orthorhombic Bi1 Se1 Zr1 (Immm, No. 71), at the lattice parameters of ZrSbSe
functional: DFT-PBEsol
remark: without LO-TO splitting
maximum zone-center phonon frequency (no LO-TO splitting): 238 cm⁻¹

monoclinic Br6 K3 Np1 (P21/c, No. 14)
functional: r2SCAN+rVV10
b-axis hole effective mass: 34 mₑ

tetragonal As2 Ni4 Sc1 (P42/mnm, No. 136)
functional: DFT-r2SCAN
As 4p orbital occupancy per atom: 3.9
E_F-referenced center of mass of the occupied As 4p partial DOS: -5.04 eV

tetragonal Mn1 Ta5 (P4/mmm, No. 123), (001) facet, outermost layer half a plane of Mn, subsurface Ta
functional: DFT-r2SCAN
surface relaxation Δz of the outer Mn atoms (relative to the slab center, outward positive): -0.34 Å

triclinic C20H24Br2N8O6S2 (P-1, No. 2)
functional: DFT-HSE06
computed lowest direct bandgap: 3.23 eV
computed SOC-corrected band gap: 3.19 eV

rhombohedral Hf7 O16 Sr2 (R-3, No. 148)
functional: DFT-HSE06
net magnetization: 0.00 μB per atom

a-Si56N10H34 (density 2.216 g/cm³)
functional: r2SCAN with HSE06's shift
remark: a learned potential made the glass; this method failed a lab check: refractive index
n at 633 nm: 3.279

cubic ZrC
functional: DFT-PBE
V/N: 13.1 Å3/atom
experiment: volume 12.98 Å³/atom (298 K, diffraction)

monoclinic Hg1 Pb2 Se6 Sn3 (C2/m, No. 12)
functional: ωB97X
computed smallest direct gap: 4.883 eV

PtZrIrS5 (P2/m)
functional: r2SCAN+rVV10
ΔH_f: -0.94 eV per atom

orthorhombic B1 Nb1 Ru1 (Pmma, No. 51)
functional: r2SCAN+rVV10
ΔH_f: -0.63 eV per atom

monoclinic Ba2 Bi1 P1 Zn1 (P21/m, No. 11), valence-band holes
functional: HSE06 + SOC
900 K Seebeck coefficient when doped to 1e+18 carriers per cubic centimeter: 255 μV/K
900 K Seebeck coefficient when doped to 1e+19 carriers per cubic centimeter: 306 μV/K
900 K Seebeck coefficient when doped to 1e+20 carriers per cubic centimeter: 148 μV/K

rhombohedral Cl1 Rh1 Se3 Si1 (R-3, No. 148)
functional: r2SCAN+rVV10
ρ_calc: 4.58 g/cc
E_hull (compound itself excluded from the hull): 72 meV atom⁻¹
E_coh: 4.01 eV per atom

ZnS (P63mc)
functional: DFT-r2SCAN
hydrogenic donor ionization energy E_D: 39.1 meV
hydrogenic donor radius: 21.6 Å
static relative permittivity ε_r screening a point charge: 8.5

orthorhombic Cr3 V2 W1 (Cmmm, No. 65)
functional: DFT-r2SCAN
interband contribution to ε_2 at 3 eV: 30
interband contribution to ε_2 at 5 eV: 13

Ga2SnTe (I-42d)
functional: HSE06 with independent particles
ion-clamped IPA dielectric constant computed on HSE06 bands: 12.92
linear absorption coefficient at a wavelength of 248 nm from HSE06 hybrid-functional bands: 133.95 per μm